Simulation summary

[r2SCAN+U] rhombohedral Ra₃Mn₂RuO₉ in R3m, No. 160: calculated E_gap = 0.46 eV
[DFT (r2SCAN)] Nb0.5V0.5 in Im-3m, random alloy: cell volume per atom = 15.7 Å³ per atom
[DFT (r2SCAN)] CaEuAu2Ge2 in Imm2: intraband plasma frequency = 2.93 eV, Fermi-surface rms average of vF = 4.50 ×10⁵ m/s, ρλ = 29.6 ×10⁻¹⁶ Ω m², lowest free-carrier plasma energy = 2.69 eV, ωp,max = 3.06 eV, electrical resistivity times electron mean free path (ρ·λ) for transport along the best axis = 22.3 ×10⁻¹⁶ Ω m²
[r2SCAN+rVV10] Bi4Te3Se3 in R3m (remark: without LO-TO splitting): highest phonon wavenumber at q = 0 (without LO–TO splitting) = 166 cm^-1 [experimental value: Bi2Se1.5Te1.5 (alloy, rhombohedral tetradymite, mixed Se/Te outer layers, R-3m): highest zone-centre phonon 160.6 cm⁻¹ (Raman spectroscopy)]
[DFT (r2SCAN)] tetragonal Y₄RuAg₃ in P4/mmm, No. 123: formation enthalpy = -0.36 eV atom⁻¹
[r2SCAN+rVV10] CsAlP2Se7 in C2: dNN(P–Se) = 2.18 Å, dNN(Al–Se) = 2.55 Å, dNN(Cs–Se) = 3.60 Å
[DFT (r2SCAN)] orthorhombic PdAu₅Zn₂ in Pbam, No. 55: Fermi-level DOS including spin-orbit effects = 0.36 per eV per atom
[r2SCAN+SOC] trigonal In₂SeS₂ in P3̄m1, No. 164, free carriers (electrons) (remark: The undoped crystal's own electrons and holes change the coefficient by 10 μV/K or more up to 10¹⁸ per cm³ at 600 K and up to 10¹⁹ at 900 K, and the second set's often at heavier doping and lower temperature too. Those values hang on the gap, and on giving electrons and holes the same relaxation time. r2SCAN usually makes a gap too narrow. HSE06 gives these bands a gap of 1.02 eV): thermopower S with 1e+18 carriers/cm³ at 600 K = -491 μV/K, thermopower S with 1e+19 carriers/cm³ at 600 K = -325 μV/K, thermopower S with 1e+20 carriers/cm³ at 600 K = -146 μV/K, thermopower S with 1e+21 carriers/cm³ at 600 K = -44 μV/K
[HSE03] rhombohedral CoIr₃Sb₄Te₄ in R3, No. 146, (0001) plane strained biaxially by -1.2%: calculated E_gap = 0.94 eV
[DFT (r2SCAN)] tetragonal Nb₂ZnIn in I4/mmm, No. 139: σ_abs/V for a small spherical nanoparticle in water at λ = 400–700 nm = 12 μm²/μm³, σ_abs/V for a small spherical nanoparticle in water at λ = 700–1350 nm = 6.1 μm²/μm³
[DFT (r2SCAN)] Y6HfS8 in Fm-3m: CIELAB lightness L* = 70, colour parameter a* = 7, color parameter b* = 46, C*ab = 47
[r2SCAN+rVV10] amorphous In82W18 oxide (remark: a learned potential made the glass): cv (harmonic, 500 K) = 0.400 J/(g K), cv (harmonic, 600 K) = 0.412 J/(g K)
[r2SCAN+rVV10] Cs2BaHgSb2 in Pmc21: E_hull = 26 meV per atom, cohesive energy of the solid = 2.44 eV atom⁻¹, calculated density = 5.79 g/cm3, E_form (SOC) = -0.767 eV atom⁻¹
[MACE-MPA-0 (machine-learned potential)] RuCoNiAl3 in P4mm, +2% biaxial strain in the (110) plane (remark: without LO-TO splitting): highest phonon wavenumber at q = 0 (without LO–TO splitting) = 315 cm^-1
[r2SCAN+rVV10] triclinic C₁₁H₁₆Cu₃N₆OS₃ in P1̄, No. 2: E_hull = 258 meV per atom, cohesive energy of the solid = 4.43 eV atom⁻¹, calculated density = 2.02 g/cm3
[hybrid DFT (HSE06)] amorphous Al₀.₄₂₈₆N₀.₁₄₂₉O₀.₄₂₈₆, electrons trapped by the film itself (remark: this method missed its lab check in oxides; a learned potential made the glass): spread (1σ) across sites of the vertical defect level above Ev for charge -1 to 0 = 0.40 eV, spread (1σ) across sites of the vertical defect level above Ev for charge -2 to -1 = 0.28 eV
[DFT (r2SCAN)] triclinic Ru₃Pt₃Ga in P1̄, No. 2: cell volume per atom = 14.3 Å³ per atom
[r2SCAN+rVV10] monoclinic C₆H₁₁BrO₂ in P2₁/c, No. 14: cell volume per atom = 9.1 Å³ per atom [experimental value: volume 9.80 Å³/atom (200 K, diffraction)]
[hybrid DFT (HSE06)] rhombohedral In₂Ga₂AlSb₅ in R3m, No. 160: cell volume per atom = 31.4 Å³ per atom
[mBEEF] monoclinic Cs₈S₂TeSe in C2/m, No. 12: cell volume per atom = 51.4 Å³ per atom
[r2SCAN with HSE06 band edges] triclinic RbZn₂(HPO₄)(PO₄) in P1̄, No. 2, vanadium replacing zinc, site multiplicity 2, Wyckoff letter i, coordinates 0.31, 0.39, 0.89: transition level ε(+3/+2) measured down from the CBM = 5.92 eV, transition level ε(+2/+1) measured from the VBM = 1.55 eV, transition level ε(+2/+1) measured down from the CBM = 4.40 eV, transition level ε(+1/0) measured from the VBM = 3.98 eV, transition level ε(+1/0) measured down from the CBM = 1.98 eV
[PET-MAD-S 1.6 (machine-learned potential)] orthorhombic MgRuGa in Amm2, No. 38: cell volume per atom = 14.7 Å³ per atom
[DFT (PBEsol)] trigonal LaScNi₂Ga₂ in P3̄m1, No. 164, in the unit cell of LaScNi₂Sn₂ (remark: doubtful: a control may not isolate what it is meant to, or may not be quite as described): ρ0λ along c = 20.24 10⁻¹⁶ Ω m²
[DFT (r2SCAN)] monoclinic Cu₂HgGeTeS₃ in Cm, No. 8: formation enthalpy = -0.29 eV atom⁻¹